First-principles data

Q: What does PBEsol give for cubic perovskite HgCsF₃ (Pm3̄m, cubic) (under 5 GPa pressure)?
A: The calculated direct band gap is 3.017 eV.

Task: estimate the WC result for cubic BaF2 (Fm-3m) (+1.2% uniaxial strain along [001]).
Answer: calculated VBM–CBM gap 6.82 eV
Experiment gives unstrained BaF2 (Fm-3m) a band gap of 10.5 eV.

Q: What does PBE give for MnFeAl2 (Fm-3m)?
A: The ΔHf is -0.25 eV/atom.

Q: What does PBE+D3(BJ) give for a two-dimensional (2D) nanosheet of α-PtO₂ (P6₃mc, hexagonal) (number of layers: 5) (remark: doubtful)?
A: The conduction band minimum below the vacuum level is 5.49 eV.

Q: What does PBE+D3(BJ)+SOC give for Ga₂CS (R3m, rhombohedral) (uniaxial [0001] strain of +1%)?
A: The calculated VBM–CBM gap is 0.93 eV.

Q: What does r2SCAN+U give for Ni2Co2O5 (C2/m)?
A: The volume is 9.8 Å³/atom.

Task: estimate the r2SCAN result for PdTe2 (P-3m1) (+2.4% biaxial strain in the (0001) plane).
Answer: electronic density of states near the Fermi level (within about 0.2 eV) 0.462 states/eV per atom, Fermi velocity averaged over the Fermi surface 6.411 10⁵ m/s, intraband plasma frequency ωp (isotropic average) 5.216 eV, in-plane Drude plasma frequency 5.412 eV, bare c-axis plasma frequency ωp,c 4.802 eV and ⟨ρλ⟩ (orientational average) 14.73 10⁻¹⁶ Ω m²
Measurements on PdTe2 (P-3m1) find a plasma energy of 4.5 eV (roughly, in the basal plane, at a low temperature, from the optical conductivity's spectral weight, on a single crystal). Measurements on unstrained PdTe2 (P-3m1) find a plasma energy of 4.5 eV (in the basal plane, 10 K, infrared reflectivity).

Task: estimate the r2SCAN result for Li3Al2H8(BH4) (P1).
Answer: crystal density 0.74 g/cm^3 and cohesive energy 2.80 eV/atom

Q: What does PBEsol give for LaCo2B2 (I4/mmm) (+3% uniaxial strain along [001]) (remark: without LO-TO splitting)?
A: The ω_max(Γ) is 612 1/cm.

Q: What does VASP (PBEsol) give for a crystal of GaAs strained to +0.6% and doped with 2.3×10¹³ magnesium atoms per cubic centimeter?
A: The binding energy Eb is 16.3 meV, the √⟨r²⟩ is 5.62 nm and the impurity freeze-out temperature is 26.6 K.

Q: What does PBE give for Rh₃W (P6₃/mmc, hexagonal)?
A: The ΔHf is -0.28 eV/atom.

Task: estimate the r2SCAN+rVV10 result for P (I4/mmm, tetragonal).
Answer: crystal density 3.18 g/cm^3, decomposition energy ΔEd (compound minus competing phases) 239 meV atom⁻¹, cohesive energy 3.31 eV/atom and density of states at the Fermi energy 0.45 per eV per atom
Experimentally, P (phase not stated) has a cohesive energy of 315 kJ/mol, or 3.26 eV per atom (heat of atomization). Experimentally, P (white, cubic, I-43m) has a density of 1.823 g/cm³.

Task: estimate the PBE result for the (010) surface of ordered CdS₀.₇₅Se₀.₂₅ (Cm, monoclinic) (thickness t = 10.6 Å).
Answer: conduction band minimum below the vacuum level 4.36 eV

Q: What does PBEsol with the coupling to phonons give for HfZr3 (Pm-3m)?
A: The Sommerfeld constant γ is 30.62 mJ/(mol K²).

Task: estimate the r2SCAN result for Zr₃RbC₂O₂ (P6₃/mmc, hexagonal).
Answer: ΔHf -1.89 eV/atom

Q: What does PBE+D3(BJ) give for PtZrHf₂S₈ (P1̄, triclinic)?
A: The bulk modulus K is 38 GPa.